Computed values

[DFT (r2SCAN)] NbTiPb₂O₆ [No. 123], biaxial ε_∥ = +1%, (001) plane: lowest zone-centre optic mode frequency (negative when imaginary) = -53.71 1/cm
[r²SCAN+rVV10] OsLa₆NaI₁₂ [No. 148]: convex hull distance ΔE_hull = 0.0 meV/atom, cohesive energy (E_coh) = 4.18 eV per atom, crystallographic density D_x = 5.16 g cm⁻³, formation energy with SOC = -1.534 eV per atom
[r²SCAN+rVV10] Pm3̄m LuMg(110) on R3̄ La₄Ti₃O₁₂(101̄4) (remark: this method failed a lab check: work of separation): separation work = 1.86 J/m^2
[DFT (r2SCAN)] TiGdRbO₄ [No. 113]: maximum local magnetic moment = 6.83 μ_B, J_s = 0.00 T, energy gain of the FM state over the most stable alternative spin configuration = -2 meV per magnetic atom
[DFT (r2SCAN)] Sr₄V₂O₂₁Se₆ [No. 43]: calculated VBM–CBM gap = 3.00 eV [experiment: band gap 2.66 eV (powder, UV-vis diffuse reflectance)]
[DFT (r2SCAN)] Cd₂OS [No. 36]: average electronic dielectric constant = 6.38
[DFT (r2SCAN)] Zn₄Rh₂La [No. 136]: zinc 3d occupation number per atom = 10, centre of gravity of the occupied Zn 3d states with respect to the Fermi energy = -7.34 eV
[DFT (r2SCAN)] Ti5C4N [R-3m]: electric field gradient V_zz at N = -0.58 ×10²¹ V/m², η of the EFG at N = 0.00, abs(C_Q) for N = 0.286 MHz, maximum nitrogen nuclear quadrupole resonance (NQR) frequency = 0.215 MHz
[DFT (r2SCAN)] GaZn₂CuSe₄ [No. 160]: volume = 22.7 Å^3/atom
[DFT (r2SCAN)] AuPt₂Mg₈ [No. 12]: elastic constant C46 = 1.8 GPa
[DFT (r2SCAN)] PtLaAs [No. 109]: La 5d PDOS at E_F (states/eV/La atom) = 0.62, La 4f PDOS at E_F (states/eV/La atom) = 0.068, Pt 5d PDOS at E_F (states/eV/Pt atom) = 0.16, As 4s PDOS at E_F (states/eV/As atom) = 0.008, As 4p PDOS at E_F (states/eV/As atom) = 0.19
[r²SCAN+rVV10] HgS [No. 15]: volume = 24.3 Å^3/atom [experiment: HgS (F-43m): volume 25.05 Å³/atom (diffraction)]
[r²SCAN+rVV10] SrSnNbN3 [P21/c]: formation energy per atom = -0.95 eV per atom
[r²SCAN+U shifted to the HSE06 gap] Ba7Mn(BO3)6 [R-3]: static index of refraction (electronic only) = 1.84, ε_inf = 3.39, n(589 nm) = 1.91, optical birefringence (λ → ∞) = 0.028, birefringence Δn at 589 nm = 0.046, V-number = 12
[HSE06 + SOC] VCuRb₂S₄ [No. 70], p-type transport: S (900 K, doping 1e+18 cm⁻³) = 799 μV/K, S (900 K, doping 1e+19 cm⁻³) = 600 μV/K, S (900 K, doping 1e+20 cm⁻³) = 402 μV/K, S (900 K, doping 1e+21 cm⁻³) = 205 μV/K
[DFT (r2SCAN)] orthorhombic Si₂N₂O [No. 36], interstitial C (Cᵢ) diffusion, q = 0 (remark: At the highest saddle the closed shell isn't the lowest electronic state): energy barrier for three-dimensional migration = 3.58 eV